Within r²SCAN+rVV10 with HSE06 band edges, lanthanum incorporated on the calcium sublattice in Ca2Sb2S5 (P2_1/c) (4e Wyckoff site, (x, y, z) = (0.33, 0.23, 0.17)) (remark: further charges may be stable) is found to have a number of unpaired electrons in the +1 charge state of 0.00 and a number of unpaired electrons in the 0 charge state of 1.
K3Cu2MgF9 (Pmmm) was studied in r²SCAN+U, where its net magnetic moment μ equals 0.00 Bohr magnetons per atom.
Within r²SCAN+rVV10, tetragonal TeO2(101) covered by cubic SrTe(100) is found to have a work of interfacial separation of 0.697 J m-2, a d_min (film–substrate) of 2.49 Å and an interfacial dipole energy of -0.0171 eV.
NiPd4In5 (P4/mmm) was studied in DFT-r2SCAN, where its elastic stiffness C11 equals 158 GPa, its elastic stiffness C12 equals 120 GPa, its elastic stiffness C13 equals 125 GPa, its elastic stiffness C33 equals 157 GPa, its elastic stiffness C44 equals 59.5 GPa and its elastic stiffness C66 equals 57.5 GPa.
Cs2TiCl4Br2 (C2/m) (on the lattice of Cs2HfCl4Br2) was studied in PET-OMAD-S (machine-learned potential), where its lowest optical-branch frequency at the BZ center (negative for an imaginary mode) equals 34.48 1/cm.
Within DFT-r2SCAN, CuAu2Al2 (Pmmn) is found to have a DOS at EF with SOC of 0.31 per eV per atom.
Within DFT-r2SCAN, YNp5P6 (C2/m) is found to have a minimum neptunium–phosphorus bond distance d_min of 2.87 Å and a minimum yttrium–phosphorus bond distance d_min of 2.87 Å.
Within DFT-r2SCAN, cubic SrTiO3 (Pm-3m) is found to have an atomic volume of 11.9 Å3/atom. In experiments on it, the volume is 11.91 Å³/atom (diffraction).
KFe4HC13O13 (Cc) was studied in r²SCAN+rVV10, where its modulus of rigidity (G) equals 7.6 GPa, its Young's modulus equals 19.7 GPa, its Poisson's ratio equals 0.30, its mass density equals 2.36 g/cm³, its inverse volume compressibility equals 15.9 GPa and its Ranganathan–Ostoja-Starzewski anisotropy index equals 0.48.
Within DFT-r2SCAN, CaYPd5As2 (P4/mmm) is found to have a color coordinate L* of 80, a color coordinate a* of -1, a color parameter b* of 8 and a chroma in the CIE L*a*b* colour space of 8.
Within optB88-vdW+U, ilmenite-type MnNiO3 is found to have a maximum spin magnetic moment on a single atom of 2.927 μB. In the lab, it shows an ordered moment of 2.2 μB (for Mn, neutron diffraction).
Within DFT-r2SCAN, Na2Se2O7 (P-1) is found to have a theoretical minimum vertical gap between the valence and conduction bands of 3.94 eV.
Within PET-OMat-S (machine-learned potential), AlSnS2 (I4/mcm) is found to have a bulk modulus of 39 GPa.
Within DFT-r2SCAN, Ag2Pt3O8 (C2/m) is found to have an elastic stiffness C11 of 115 GPa, an elastic stiffness C12 of 78.8 GPa, an elastic stiffness C13 of 88.1 GPa, an elastic stiffness C22 of 256 GPa, an elastic stiffness C23 of 93.8 GPa and an elastic stiffness C33 of 198 GPa.
BaPtUO6 (P-31c) was studied in DFT-r2SCAN, where its hole effective mass in the ab plane equals 1.8 m₀ and its effective hole mass along the crystallographic c axis equals 1.7 m₀.
Within r²SCAN + spin-orbit coupling, silver chromium diselenide (AgCrSe2) (P-3m1) is found to have an orbital moment of Ag for c-axis magnetisation of 0.002 μB and an orbital moment per Ag atom (M ∥ a) of 0.001 μB.